Computed values

tetragonal ordered Ga0.5Al0.5Sb (P-4m2, No. 115) was studied in r2SCAN and r2SCAN+rVV10 (remark: signs depend on the cell's orientation), where its electronic part of the linear electro-optic coefficient r51 equals 4.18 pm/V and its electronic part of the linear electro-optic coefficient r13 equals 4.17 pm/V.
Within r2SCAN, Sc12ZrAl3 (P4/mmm) is found to have an E_f of -0.17 eV per atom.
rhombohedral NiZnLa2O6 (R-3, No. 148) was studied in r2SCAN+U, where its average volume per atom equals 11.5 Å³/atom.
Mn3O2(OH)2 (I213) was studied in r2SCAN+U, where its average volume per atom equals 11.8 Å³/atom.
trigonal Mo3TiS6Te2 (P3m1, No. 156) (-1.5% biaxial strain in the (0001) plane) was studied in r2SCAN+D3(BJ), where its lowest q = 0 optical phonon frequency ν_opt (minus sign if imaginary) equals 18.51 1/cm.
cubic SnGaPt6 (Fm-3m, No. 225) (at 3 GPa) was studied in HSE06, where its electronic density of states near the Fermi level (within about 0.2 eV) equals 0.356 states/eV per atom.
Within r2SCAN+rVV10, trigonal HoTbCs2S4 (P-3m1, No. 164) is found to have an average volume per atom of 28.4 Å³/atom.
Within r2SCAN, tetragonal In4Rh5Mn (P4/mmm, No. 123) is found to have a calculated E_g of 0.00 eV.
Within r2SCAN, RuAsTe (P21/c) is found to have a position of the strongest infrared absorption band of 249 1/cm, an infrared intensity I_IR of the strongest IR-active phonon of 425 km/mol, an infrared intensity sum of 1438 km/mol and a maximum polar-mode LO frequency ω_LO of 317 1/cm.
Within r2SCAN+D3(BJ), trigonal GeSi2C2Sn (P3m1, No. 156) is found to have an average volume per atom of 15.4 Å³/atom.
Within HSE06, monoclinic SrCaC2O6 (C2/c, No. 15) is found to have a calculated E_g of 6.75 eV.
Within LDA, trigonal VMnInCl6 (P312, No. 149) (remark: doubtful: it relaxed to a cell whose proportions differ from the given one's by over 8%) is found to have an E_f of -1.40 eV per atom.
Within SevenNet-l3i5 (machine-learned potential), Mg2SiO4 (Cmc21) (+2.4% biaxial strain in the (001) plane) is found to have an average volume per atom of 9.3 Å³/atom. As measured, unstrained Mg2SiO4 (Pnma) has a volume of 10.37 Å³/atom (298 K, diffraction).
orthorhombic V3TiGe2Si6 (C222, No. 21) (spin-orbit: if heavy) was studied in r2SCAN with the coupling to phonons, where its electronic heat capacity coefficient calculated with r2SCAN, after any correction for spin-orbit interaction equals 15.01 mJ/(mol K²).
rhombohedral Re2LuBa4O12 (R-3m, No. 166) was studied in r2SCAN, where its Fermi-level density of states g(E_F) in the presence of SOC equals 0.34 per eV per atom.
Within PET-MAD-S 1.6 (machine-learned potential), monoclinic In2CuAg2 (C2/m, No. 12) (+1.5% biaxial strain in the (010) plane) is found to have a strain energy of 2.075 meV per atom and a direction-averaged in-plane stress σ_ip (positive for tension) of 1.177 GPa.
La8GeP5 (I-4) was studied in r2SCAN+rVV10, where its elastic tensor component C16 equals 0.8 GPa.
tetragonal Co2RuFeZr2Sc2 (I4mm, No. 107) was studied in PBEsol, where its calculated E_g equals 0.00 eV.
Within r2SCAN, cubic GaPdNiHf (F-43m, No. 216) is found to have a K_0 of 170 GPa.
monoclinic ZrSc2Se4 (C2/m, No. 12) was studied in r2SCAN, where its elastic tensor component C46 equals 4.0 GPa.
Within r2SCAN, orthorhombic Mg4La3Ca (Pmmm, No. 47) is found to have an average volume per atom of 31.6 Å³/atom.
Within r2SCAN+rVV10 with HSE06 band edges, N on S's site in SrIn2S4 (Fddd) (site 32h at 0.01 0.0 0.16) is found to have a PL FWHM (300 K, electron capture, initial charge 0) of 0.47 eV.
Within r2SCAN shifted to the HSE06 gap, CaTcO4Br (C2/m) is found to have a refractive index n (λ → ∞) of 1.85, an ε_inf of 3.43, a real refractive index (589 nm) of 1.94, a long-wavelength birefringence of 0.006, an optical anisotropy Δn (589 nm) of 0.033 and an Abbe number of 8.9.
P incorporated on the S sublattice (P_S) (site 3 of 5) in monoclinic NbHf4S10 (C2/m, No. 12) (1 in 30) was studied in HSE06+D3(BJ) (remark: doubtful: the cells may differ in a second way, such as a distortion that only some of them made, so their differences needn't come from the stated change), where its substitution energy equals 1.51 eV.